Calculated properties

r²SCAN+U and HSE06 gives double perovskite Bi2FeCrO6 a highest polar LO phonon frequency of 677 cm⁻¹.
HSE06+SOC predicts that ZnGaAlTe4 (I-4, #82) has an undoped Seebeck coefficient at 900 K in the density-of-states scattering model of -553 μV/K.
r2SCAN meta-GGA gives TbFe2Si2 (I4/mmm, #139) an iron electric field gradient (V_zz) of -1.06 ×10²¹ V/m², a η of the EFG at Fe of 0.00, a silicon electric field gradient (V_zz) of 1.56 ×10²¹ V/m² and a η of the EFG at Si of 0.00.
MACE-MPA-0 (machine-learned potential) gives CeNiCd (P-62m, #189) an average volume per atom of 21.0 Å³ per atom.
r²SCAN with HSE06 band edges predicts that a Cu-on-La antisite in LaCuSe2 (P21/c, #14) has a double acceptor level (-1/-2) above E_v of 0.78 eV and a double acceptor level (-1/-2) below E_c of 0.94 eV.
a hybrid's calculation of manganese's light (HSE06 ΔSCF on r²SCAN+U's structure, scaled to measurement) predicts that ecandrewsite (ZnTiO3) (ion: Mn2+) has a photon energy of Mn(II) emission of 1.75 eV.
r²SCAN with the coupling to phonons gives LiAu3Cd (C2/c, #15) a Sommerfeld constant γ from r2SCAN of 4.22 mJ/(mol K²).
r2SCAN meta-GGA gives Zr2V4Zn3C3 (C2/c, #15) a zirconium electric field gradient (V_zz) of 4.72 ×10²¹ V/m², a η of the EFG at Zr of 0.42, a magnitude of the Zr quadrupole coupling constant of 20.1 MHz and a highest-frequency Zr NQR line of 5.83 MHz.
r²SCAN+U predicts that Ba3Mn2O6 (I4/mmm, #139) has a net magnetization of 0.00 Bohr magnetons per atom.
MS-PBEl gives LaPdInGa2 (F222, #22) an electronic DOS in a window of about ±0.4 eV centered on the Fermi energy of 0.456 states/eV per atom.
r2SCAN meta-GGA predicts that a randomly mixed alloy of SrGaAl3O7 (C2/c, #15) has a formation enthalpy of -3.06 eV atom⁻¹.
r2SCAN meta-GGA predicts that InGa2AlAs4 (P-42m, #111) has a lowest ω_opt(Γ) (< 0 if imaginary) of 66.26 cm⁻¹, an average κ_L at 300 K of 23.73 W/mK, a lattice thermal conductivity perpendicular to the c axis at 300 K of 23.43 W/mK, a κ_L along the c axis at 300 K of 24.33 W/mK and a directionally averaged lattice thermal conductivity at 300 K without isotope scattering of 23.96 W/mK.